First-principles data

| compound | space group | functional | result | experiment |
|---|---|---|---|---|
| C$_{20}$H$_{24}$ | R$\bar{3}$ | r²SCAN+rVV10 | nearest neighbours (C–H) 1.08 Å | - |
| zeta-CoZn$_{13}$ | - | DFT-HSE06 | volume 14.4 Å³ per atom | volume = 14.32 Å³/atom (diffraction) |